First-principles data

* Sn7Ge [P-43m]: PET-OMAD-S (machine-learned potential) longitudinal acoustic velocity (polycrystalline average) 3.390 km s⁻¹, polycrystalline shear wave velocity 1.809 km s⁻¹, elastic-constant Debye temperature T_D 187.2 K
* alpha′-Ag3In [#221], at 7.5 GPa: PET-OMAD-S (machine-learned potential) longitudinal acoustic velocity (polycrystalline average) 4.047 km s⁻¹, polycrystalline shear wave velocity 1.667 km s⁻¹, elastic-constant Debye temperature T_D 220.2 K
* perovskite Ti3AlC: PET-OMAD-S (machine-learned potential) longitudinal acoustic velocity (polycrystalline average) 7.965 km s⁻¹, polycrystalline shear wave velocity 4.636 km s⁻¹, elastic-constant Debye temperature T_D 632.5 K
* rock-salt SnTe [Fm-3m], at 1.5 GPa: PBEsol longitudinal acoustic velocity (polycrystalline average) 3.786 km s⁻¹, polycrystalline shear wave velocity 2.178 km s⁻¹, elastic-constant Debye temperature T_D 231.4 K [measured: SnTe (Fm-3m) at ambient pressure: longitudinal speed of sound 3.23 km/s (298 K), transverse speed of sound 1838 m/s, Debye temperature 130 K (approximate)]
* MgHgS2 [#115], -2% uniaxial strain parallel to [001]: PBEsol longitudinal acoustic velocity (polycrystalline average) 3.989 km s⁻¹, polycrystalline shear wave velocity 1.796 km s⁻¹, elastic-constant Debye temperature T_D 209.7 K
* Hf4Ni4Sn3Ge [#215]: PBEsol longitudinal acoustic velocity (polycrystalline average) 4.911 km s⁻¹, polycrystalline shear wave velocity 2.828 km s⁻¹, elastic-constant Debye temperature T_D 358.2 K
* Hf3SnO8 [#71]: PBEsol longitudinal acoustic velocity (polycrystalline average) 6.341 km s⁻¹, polycrystalline shear wave velocity 3.390 km s⁻¹, elastic-constant Debye temperature T_D 488.0 K
* ZnGeN2 [#166], (0001) biaxial strain, ε = -1.2%: PBEsol longitudinal acoustic velocity (polycrystalline average) 7.193 km s⁻¹, polycrystalline shear wave velocity 3.864 km s⁻¹, elastic-constant Debye temperature T_D 610.7 K
* YSeH [#187], +1.6% uniaxial strain parallel to [11-20]: PBEsol longitudinal acoustic velocity (polycrystalline average) 5.553 km s⁻¹, polycrystalline shear wave velocity 3.443 km s⁻¹, elastic-constant Debye temperature T_D 447.1 K
* Sc2ZnCd [#225]: PBEsol longitudinal acoustic velocity (polycrystalline average) 4.854 km s⁻¹, polycrystalline shear wave velocity 2.658 km s⁻¹, elastic-constant Debye temperature T_D 326.9 K
* cubic BaF2 [Fm-3m]: PET-OMAD-S (machine-learned potential) longitudinal acoustic velocity (polycrystalline average) 4.318 km s⁻¹, polycrystalline shear wave velocity 2.108 km s⁻¹, elastic-constant Debye temperature T_D 262.1 K [measured: longitudinal speed of sound 4.342 km/s (fluorite, 298 K, Hill average, pulse superposition), transverse speed of sound 2.284 km/s (fluorite, 298 K, Hill average, pulse superposition), Debye temperature 283 K (cubic)]
* cubic AlP, (001) biaxial strain, ε = +2%: PBEsol longitudinal acoustic velocity (polycrystalline average) 7.809 km s⁻¹, polycrystalline shear wave velocity 4.440 km s⁻¹, elastic-constant Debye temperature T_D 534.3 K [measured: unstrained AlP (F-43m): Debye temperature 687 K (300 K)]
* rocksalt CsF [#225], at 2 GPa: PET-OMAD-S (machine-learned potential) longitudinal acoustic velocity (polycrystalline average) 3.163 km s⁻¹, polycrystalline shear wave velocity 1.545 km s⁻¹, elastic-constant Debye temperature T_D 177.7 K [measured: CsF (Fm-3m) at ambient pressure: Debye temperature 245 K (from measurements near half the Debye temperature)]
* HfScB4 [#47]: PBEsol longitudinal acoustic velocity (polycrystalline average) 8.495 km s⁻¹, polycrystalline shear wave velocity 5.567 km s⁻¹, elastic-constant Debye temperature T_D 849.5 K
* T2-MgAl2C2, -1% uniaxial strain parallel to [11-20]: PBEsol longitudinal acoustic velocity (polycrystalline average) 9.482 km s⁻¹, polycrystalline shear wave velocity 5.667 km s⁻¹, elastic-constant Debye temperature T_D 831.2 K
* cubic ZnS: PBEsol longitudinal acoustic velocity (polycrystalline average) 5.456 km s⁻¹, polycrystalline shear wave velocity 2.865 km s⁻¹, elastic-constant Debye temperature T_D 356.0 K [measured: longitudinal speed of sound 5.51 km/s (β), transverse speed of sound 2.78 km/s (from the shear modulus and density), Debye temperature 350 K (zinc blende, from elastic constants)]
* Ga5AlP5N [#8]: SevenNet-l3i5 (machine-learned potential) longitudinal acoustic velocity (polycrystalline average) 5.791 km s⁻¹, polycrystalline shear wave velocity 3.130 km s⁻¹, elastic-constant Debye temperature T_D 390.6 K
* ZrNb2B6 [#166]: PBEsol longitudinal acoustic velocity (polycrystalline average) 9.326 km s⁻¹, polycrystalline shear wave velocity 5.790 km s⁻¹, elastic-constant Debye temperature T_D 900.6 K
* MgCNi3 [Pm-3m]: PET-OMAD-S (machine-learned potential) longitudinal acoustic velocity (polycrystalline average) 6.559 km s⁻¹, polycrystalline shear wave velocity 3.361 km s⁻¹, elastic-constant Debye temperature T_D 508.1 K [measured: Debye temperature 287 K (cubic anti-perovskite)]
* rocksalt MgS [#225], at 10 GPa: PET-OMAD-S (machine-learned potential) longitudinal acoustic velocity (polycrystalline average) 8.121 km s⁻¹, polycrystalline shear wave velocity 4.929 km s⁻¹, elastic-constant Debye temperature T_D 649.1 K
* MoSi2-type OsAl2, (110) biaxial strain, ε = -0.5%: PBEsol longitudinal acoustic velocity (polycrystalline average) 6.458 km s⁻¹, polycrystalline shear wave velocity 3.945 km s⁻¹, elastic-constant Debye temperature T_D 542.6 K
* Mg3ZnO4 [#221], (001) biaxial strain, ε = -2%: PBEsol longitudinal acoustic velocity (polycrystalline average) 8.643 km s⁻¹, polycrystalline shear wave velocity 5.098 km s⁻¹, elastic-constant Debye temperature T_D 801.7 K
* MoW3 [#225]: PBEsol longitudinal acoustic velocity (polycrystalline average) 5.476 km s⁻¹, polycrystalline shear wave velocity 2.955 km s⁻¹, elastic-constant Debye temperature T_D 392.8 K
* Cr3Mo [#225]: PBEsol longitudinal acoustic velocity (polycrystalline average) 7.186 km s⁻¹, polycrystalline shear wave velocity 3.799 km s⁻¹, elastic-constant Debye temperature T_D 548.6 K
* SrB6 [#221]: PBEsol longitudinal acoustic velocity (polycrystalline average) 9.306 km s⁻¹, polycrystalline shear wave velocity 5.670 km s⁻¹, elastic-constant Debye temperature T_D 854.2 K [measured: Debye temperature 889 K]
* Sc4O3Se2S [#5]: PBE longitudinal acoustic velocity (polycrystalline average) 6.049 km s⁻¹, polycrystalline shear wave velocity 2.889 km s⁻¹, elastic-constant Debye temperature T_D 376.4 K
* YPtP [#216]: PBEsol longitudinal acoustic velocity (polycrystalline average) 4.151 km s⁻¹, polycrystalline shear wave velocity 1.566 km s⁻¹, elastic-constant Debye temperature T_D 194.6 K